DFT results

Formula; Space group; System; Theory; Remark; Result; measured
FeCo; Fd-3m; -; r²SCAN; -; volume per atom 11.3 Å³ per atom; FeCo (Pm-3m): volume = 11.66 Å³/atom (diffraction)
NaEuVO₄; Cmcm; -; r²SCAN; -; "mean net atomic charge of Na from Bader analysis 0.89 e; mean net atomic charge of Eu from Bader analysis 1.77 e; mean net atomic charge of V from Bader analysis 2.19 e; mean net atomic charge of O from Bader analysis -1.21 e"; -
CsHgPO₄; Pnma; -; r²SCAN; -; "2p orbital population per O atom (occupied states) 5.1; occupied O 2p band center relative to the valence band maximum -2.58 eV"; -
Fd-3m C(111) on C2/c MgGeO3(110); -; -; r2SCAN+rVV10; -; shortest distance across the interface 1.39 Å; -
stannite-type Cu₂HgSiTe₄; -; -; r2SCAN+rVV10, from the elastic constants; -; "polycrystalline longitudinal sound velocity 3.69 km/s; v_t (polycrystal) 1.91 km/s; θ_D from the elastic constants C_ij 209 K"; -
Hf₂ZnIn; P4/mmm; -; r²SCAN; -; "imaginary part of the dielectric constant due to interband transitions at 0.5 eV 57; imaginary part of the dielectric constant due to interband transitions at 0.75 eV 32; imaginary part of the dielectric constant due to interband transitions at 1 eV 34; imaginary part of the dielectric constant due to interband transitions at 1.25 eV 27; imaginary part of the dielectric constant due to interband transitions at 1.5 eV 21; imaginary part of the dielectric constant due to interband transitions at 2 eV 14"; -
Ca4SSe3; Cmmm; -; GGA-PBEsol; -; "G_Hill 36.27 GPa; Young's modulus (Voigt–Reuss–Hill average) 88.94 GPa; Poisson's ratio ν_H in the Hill approximation 0.226; isotropic aggregate V_P 5.322 km/s; S-wave velocity of the polycrystalline material 3.165 km/s"; -
Cu₂SnO₃; Imm2; -; r2SCAN + SOC; The undoped crystal's own electrons and holes change the coefficient by 10 μV/K or more up to 10²¹ per cm³ at 300 K, up to 10²¹ at 600 K and up to 10²¹ at 900 K, and the second set's often at heavier doping and lower temperature too. Those values, of which some even have their sign reversed, hang on the overlap, and on giving electrons and holes the same relaxation time. r2SCAN can close a real gap. HSE06 gives these bands no gap; "intrinsic c-axis conductivity per unit relaxation time (σ_c/τ) at T = 300 K 14 ×10¹⁸ per Ω m s; intrinsic c-axis conductivity per unit relaxation time (σ_c/τ) at T = 600 K 19 ×10¹⁸ per Ω m s; intrinsic c-axis conductivity per unit relaxation time (σ_c/τ) at T = 900 K 26 ×10¹⁸ per Ω m s"; -
SrMg₂WN₄; Pmn2₁; positive charge carriers (holes); HSE06 + SOC; -; "Seebeck coefficient at 600 K and a carrier concentration of 1e+18 cm⁻³ 786 μV K⁻¹; Seebeck coefficient at 600 K and a carrier concentration of 1e+19 cm⁻³ 588 μV K⁻¹; Seebeck coefficient at 600 K and a carrier concentration of 1e+20 cm⁻³ 391 μV K⁻¹; Seebeck coefficient at 600 K and a carrier concentration of 1e+21 cm⁻³ 202 μV K⁻¹"; -
Na₃Ca₂TaO₆; C2/m; -; r2SCAN + SOC; -; "spin-orbit-induced spin splitting in the valence band 0.00 meV; spin-splitting parameter α of the valence band 0.00 eV Å; conduction band spin-splitting energy 0.00 meV; spin-splitting strength α in the conduction band 0.00 eV Å"; -
Ca₄P₆O₁₉; P1̄; -; r2SCAN + SOC; -; "spin-orbit-induced spin splitting in the valence band 0.00 meV; spin-splitting parameter α of the valence band 0.00 eV Å; conduction band spin-splitting energy 0.00 meV; spin-splitting strength α in the conduction band 0.00 eV Å"; -
Li2Pd2Zn; I4/mmm; -; r²SCAN; -; formation energy -0.45 eV/atom; -
TlInSeCl₆; I4̄; uniaxial strain ∥ [001]: -1.6%; LDA; -; volume per atom 23.9 Å³ per atom; -
Ca₆GaAl₂; Immm; -; r²SCAN; -; "closest Al–Al contact distance 2.60 Å; nearest-neighbour bond length d(Ca–Al) 3.17 Å; nearest-neighbour bond length d(Ca–Ga) 3.26 Å"; -
Tl₂PuBr₆; P3̄1m; -; r2SCAN+rVV10; -; "energy above the ground-state hull 54 meV per atom; crystal binding energy relative to isolated atoms 3.21 eV/atom; ρ_calc 5.45 g/cm3; formation energy per atom including spin-orbit coupling -1.267 eV/atom"; -
CaY₄N₄; P2/m; -; r²SCAN; -; calculated energy band gap 0.00 eV; -
Al₅As₃Se₂S; Pmm2; carriers: both; full matrix elements in PBEsol, on HSE06's bands; -; "electron mobility calculated with full electron–phonon matrix elements 170 cm² V⁻¹ s⁻¹; hole mobility μ_h (full matrix elements) 81 cm² V⁻¹ s⁻¹"; -
VNiSb; P63/mmc; -; HSE; doubtful: it includes the strain energy of another functional's geometry; formation energy -0.32 eV/atom; -
ordered CdSiP₀.₅Sb₀.₅As; C2; -; HSE; without LO-TO splitting; ω_max(Γ) 459 cm⁻¹; -
Ti₂ZrNi₄Sb₄; I4̄2m; sheared by +1.5% between the [100] and [001] axes; GGA-PBEsol; -; lowest Γ-point phonon frequency excluding acoustic modes (imaginary reported as negative) 102.3 cm⁻¹; -
Ta₃B₂; P4/mbm; -; r²SCAN; -; "stiffness matrix element C11 562 GPa; stiffness matrix element C12 117 GPa; stiffness matrix element C13 150 GPa; stiffness matrix element C33 491 GPa; stiffness matrix element C44 216 GPa; stiffness matrix element C66 168 GPa"; -
InBi; P4/nmm; -; r2SCAN+rVV10; -; "area-normalized exfoliation energy 33.1 meV Å⁻²; E_exf per atom 196 meV per atom; interlayer binding energy without relaxation of the isolated layer 40.5 meV Å⁻²; density of states D(E_F) of the free-standing layer 0.36 per eV per atom; monolayer WF 4.22 eV"; -
Sc₅Ge₄; C2/m; -; r²SCAN; -; "Sc 3d partial density of states at the Fermi level per eV per Sc atom 0.55; Ge 4s partial density of states at the Fermi level per eV per Ge atom 0.007; Ge 4p partial density of states at the Fermi level per eV per Ge atom 0.12"; -
MnRuZn₂; I4/mmm; -; r²SCAN; -; "ρλ along the worst axis 12.7 ×10⁻¹⁶ Ω m²; spin polarization of the current 53 %"; -
IrO₂; P4₂/mnm; -; SCAN; -; D(E) averaged from about 0.2 eV below to about 0.2 eV above E_F 0.466 states/eV per atom; -
Cs₄LiPu₃O₁₂; Fmm2; -; r²SCAN; -; volume per atom 17.4 Å³ per atom; -
SrZnHf2N4; Cmcm; holes; r2SCAN + SOC; The undoped crystal's own electrons and holes change the coefficient by 10 μV/K or more up to 10¹⁸ per cm³ at 900 K, and the second set's often at heavier doping and lower temperature too. Those values hang on the gap, and on giving electrons and holes the same relaxation time. r2SCAN usually makes a gap too narrow. HSE06 gives these bands a gap of 1.57 eV; "Seebeck coefficient at 900 K and a carrier concentration of 1e+18 cm⁻³ 468 μV K⁻¹; Seebeck coefficient at 900 K and a carrier concentration of 1e+19 cm⁻³ 553 μV K⁻¹; Seebeck coefficient at 900 K and a carrier concentration of 1e+20 cm⁻³ 362 μV K⁻¹; Seebeck coefficient at 900 K and a carrier concentration of 1e+21 cm⁻³ 180 μV K⁻¹"; -
Ti₂NbZnC; P4/mmm; -; r²SCAN; -; bulk elastic modulus 171 GPa; -
La₄ZrAs₅; I4; -; r2SCAN+rVV10; -; ρλ along the worst axis 41.0 ×10⁻¹⁶ Ω m²; -
ordered Hf₀.₇₅Ti₀.₂₅Se₁.₇₅Te₀.₂₅; P3m1; lattice fixed to that of Hf₃ZrSe₇Te; rev-vdW-DF2; -; D(E) averaged from about 0.4 eV below to about 0.4 eV above E_F 0.240 states/eV per atom; -
P4/mmm BaNb4O6(001) on P-4m2 AlInP2(100) [zincblende (110)]; -; -; r2SCAN+rVV10; this method failed a lab check: work of separation; separation work 0.78 J/m^2; -
LaRhGe; I4₁md; -; GGA-PBEsol; without LO-TO splitting; ω_max(Γ) 263 cm⁻¹; -